Calculated properties

When a Mg-on-Ga substitution neighboring a Ca-on-Ga substitution in β-Ga$_{2}$O$_{3}$ (space group C2/m, #12) is calculated with PBE0 (remark: the host may rearrange around Ca_Ga–Mg_Ga(+1)), the E$_{bind}$ (($\mathrm{Ca_{Ga}}$–$\mathrm{Mg_{Ga}}$)$^{+}$ formed from $\mathrm{Ca_{Ga}}^{+}$ + $\mathrm{Mg_{Ga}}^{0}$, positive = bound) is 0.40 eV.
When BaS$_{3}$V (space group Cc, #9) (at T = 300 K) is calculated with r2SCAN, the phonon frequency below which 50% of the heat is carried for a grain size of 100 nm is 52 cm-1 and the phonon frequency below which 90% of the heat is carried for a grain size of 100 nm is 275 cm-1.
We ran AMSET without the carriers' screening of phonons (r²SCAN's bands fitted to HSE06's, with spin-orbit coupling) on AgIn$_{5}$Te$_{8}$ (space group P$\bar{4}$2m, #111) and found that its POP share of the total hole scattering rate at 600 K (pure crystal) is 88 %, its ratio of the maximum p-type power factor along the best axis to the worst-axis power factor at the same carrier concentration (AMSET, 600 K) is 602.1, its p-type PF_max (AMSET, best axis, 600 K) is 19.9 μW/(cm K²), its AMSET-predicted p-type electrical conductivity at a carrier density of 10¹⁹ cm⁻³ and T = 600 K is 23 S/cm and its AMSET-calculated mobility at 600 K for a hole concentration of 10¹⁹ cm⁻³ is 14 cm²/Vs.
We ran HISS on Ti$_{2}$W (space group I4/mmm, #139) ((001) plane strained biaxially by +3%) and found that its lowest Γ-point phonon frequency excluding acoustic modes (imaginary reported as negative) is 72.57 cm-1.
We ran r²SCAN+rVV10 on a film of Rh (110) [Fm$\bar{3}$m] on SrGeO$_{3}$ (10$\bar{1}$) [C2/c] and found that its shortest interatomic distance across the interface is 2.12 Å and its interface dipole Δ is 0.45 eV.
We ran CHGNet 0.3.0 (machine-learned potential) on A15 Cr$_{3}$Ge ((111) plane strained biaxially by -4.5%) (remark: without LO-TO splitting) and found that its highest Γ-point phonon frequency is 244 cm-1.
When Ca9Sn3N2 (space group P-3m1) is calculated with r2SCAN, the spin contribution to the total magnetic moment with SOC is 1.03 μB per formula unit.
We ran r²SCAN+rVV10 with HSE06 band edges on CaO (100) [Fm$\bar{3}$m] deposited on InAs (110) [F$\bar{4}$3m] and found that its VBM of CaO relative to InAs is -1.94 eV and its CBM of CaO relative to InAs is 3.08 eV.
When holes in YAl2N3 (space group Cmc21) is calculated with HSE06 + SOC, the peak τ-scaled power factor σS²/τ at 300 K is 8.5 ×10¹⁰ W/(m K² s), the peak τ-scaled power factor σS²/τ at 600 K is 23 ×10¹⁰ W/(m K² s) and the peak τ-scaled power factor σS²/τ at 900 K is 35 ×10¹⁰ W/(m K² s).
We ran r²SCAN + SOC on electrons in Cu3VTeS3 (space group R3m) (remark: The undoped crystal's own electrons and holes change the coefficient by 10 μV/K or more up to 10¹⁸ per cm³ at 600 K and up to 10¹⁹ at 900 K, and the second set's often at heavier doping and lower temperature too. Those values, of which some even have their sign reversed, hang on the gap, and on giving electrons and holes the same relaxation time. r2SCAN usually makes a gap too narrow. HSE06 gives these bands a gap of 1.56 eV) and found that its absolute Seebeck coefficient S(T = 900 K) at doping level N = 1e+18 cm⁻³ is 285 μV/K, its absolute Seebeck coefficient S(T = 900 K) at doping level N = 1e+19 cm⁻³ is -455 μV/K, its absolute Seebeck coefficient S(T = 900 K) at doping level N = 1e+20 cm⁻³ is -433 μV/K and its absolute Seebeck coefficient S(T = 900 K) at doping level N = 1e+21 cm⁻³ is -242 μV/K.
We ran PET-OMat-S (machine-learned potential) on CdCu$_{2}$PbS$_{2}$Se$_{2}$ (space group Fmm2, #42) and found that its lowest Γ-point phonon frequency excluding acoustic modes (imaginary reported as negative) is 52.68 cm-1.
We ran HSE06 on double perovskite La$_{2}$MnO$_{6}$Ti and found that its max abs(m) in Mn atomic spheres is 4.20 μB.
When AlGaS2Te (space group Pmm2) (2 + 2 superlattice) is calculated with PET-OMat-S (machine-learned potential), the enthalpy of formation is -0.73 eV atom⁻¹.
We ran r2SCAN on B$_{2}$Pd$_{5}$ (space group C2/c, #15) and found that its electrical resistivity at 300 K is 19.0 uOhm cm. As measured, B2Pd5 (C2/c) has a resistivity of 26 μΩ cm (293 K).
When Ca$_{3}$O$_{6}$U (space group R$\bar{3}$, #148) is calculated with HSE06, the cell volume per atom is 15.2 Å³ per atom. As measured, Ca3O6U (P21) has a volume of 14.16 Å³/atom (diffraction).
We ran GW (G₀W₀@HSE06) on Sn2SeTe (space group Pmn21) and found that its computed minimum vertical band gap is 1.179 eV.
We ran r²SCAN+rVV10 shifted to the HSE06 gap on AuCeKS$_{3}$ (space group Cmcm, #63) and found that its n(0) is 2.61, its optical dielectric constant is 6.80, its real part of the complex refractive index at 589 nm is 3.47, its optical anisotropy Δn in the long-wavelength limit is 0.445, its double refraction for 589 nm light is 1.325 and its direct absorption onset at α = 1 μm⁻¹ is 2.06 eV.
We ran r²SCAN + SOC on conduction electrons in MoNNa$_{3}$O$_{3}$ (space group Pmn2$_{1}$, #31) and found that its peak τ-scaled power factor σS²/τ at 300 K is 15 ×10¹⁰ W/(m K² s), its peak τ-scaled power factor σS²/τ at 600 K is 20 ×10¹⁰ W/(m K² s) and its peak τ-scaled power factor σS²/τ at 900 K is 19 ×10¹⁰ W/(m K² s).
When BaFSbSe$_{2}$ (space group P$\bar{1}$, #2) is calculated with HSE06 + SOC, the S$_{undoped}$(900 K) is -832 μV/K.
We ran r2SCAN on AuMnPd (space group Cm, #8) and found that its Pd quadrupolar coupling constant C$_{Q}$ (absolute value) is 37.1 MHz and its highest ν$_{NQR}$(Pd) is 10.5 MHz.
We ran r2SCAN on GaNb$_{4}$Si (space group P4/mcc, #124) and found that its C$_{abs}$/V of a small sphere in water (400–700 nm) is 12 μm²/μm³ and its C$_{abs}$/V of a small sphere in water (700–1350 nm) is 4.1 μm²/μm³.
When In0.1875Ga0.8125As0.9375Sb0.0625/MgS0.6875Se0.3125 on MgS0.6875Se0.3125(110) is calculated with HSE06 + SOC (remark: this method failed a lab check: barrier for electrons), the CBM of MgS$_{0.6875}$Se$_{0.3125}$ relative to In$_{0.1875}$Ga$_{0.8125}$As$_{0.9375}$Sb$_{0.0625}$ is 0.759 eV.
When SrCu4P2 (space group P42/mnm) is calculated with r2SCAN, the CIELAB lightness is 75, the redness (a*) is -4, the CIE 1976 b* coordinate is 5 and the colour coordinate C* (CIELAB) is 7.
We ran rev-vdW-DF2 on a two-dimensional (2D) nanosheet of MoS$_{6}$SnW (space group Cm, #8) (1 monolayer) and found that its directional harmonic mean hole mass ⟨1/m$_{h}$*⟩⁻¹ is 0.477 m_e.
When CaMoSrTe$_{4}$ (space group Pbam, #55) is calculated with r2SCAN, the computed band gap is 0.00 eV.
We ran r2SCAN on CdAl2O4 (space group P21/m) (-1% biaxial strain in the (001) plane) and found that its electron effective mass m* is 0.39 m_e.
When Ca$_{5}$CoO$_{6}$ (space group C2/m, #12) is calculated with r²SCAN+U, the μ_0M_s is 0.22 T.
We ran r2SCAN on Cd$_{2}$MgO$_{8}$P$_{2}$ (space group P$\bar{1}$, #2) and found that its E$_{hull}$ is 32 meV per atom, its cohesive energy (E$_{coh}$) is 4.85 eV atom⁻¹ and its mass density is 4.48 g/cm3.
When Fe3Zn5 (space group Cmmm) is calculated with r2SCAN, the log-log slope of magnetic moment versus volume is 0.76 and the hydrostatic bulk modulus is 125 GPa.
When cubic K2SnCl6 (space group Fm-3m) is calculated with AFQMC on cohesion (with the RPA's size correction), the auxiliary-field QMC cohesive energy E$_{coh}$ is 3.22 eV atom⁻¹ and the correlation fraction of the cohesive energy (E$_{coh}$^corr/E$_{coh}$) is 33.2 %.
We ran r2SCAN on Pd$_{3}$Si (space group I$\bar{4}$, #82) and found that its incompressibility is 187 GPa.
We ran r2SCAN on PbSr$_{3}$Te$_{4}$ (space group P4/mmm, #123) and found that its enthalpy of formation is -1.66 eV atom⁻¹.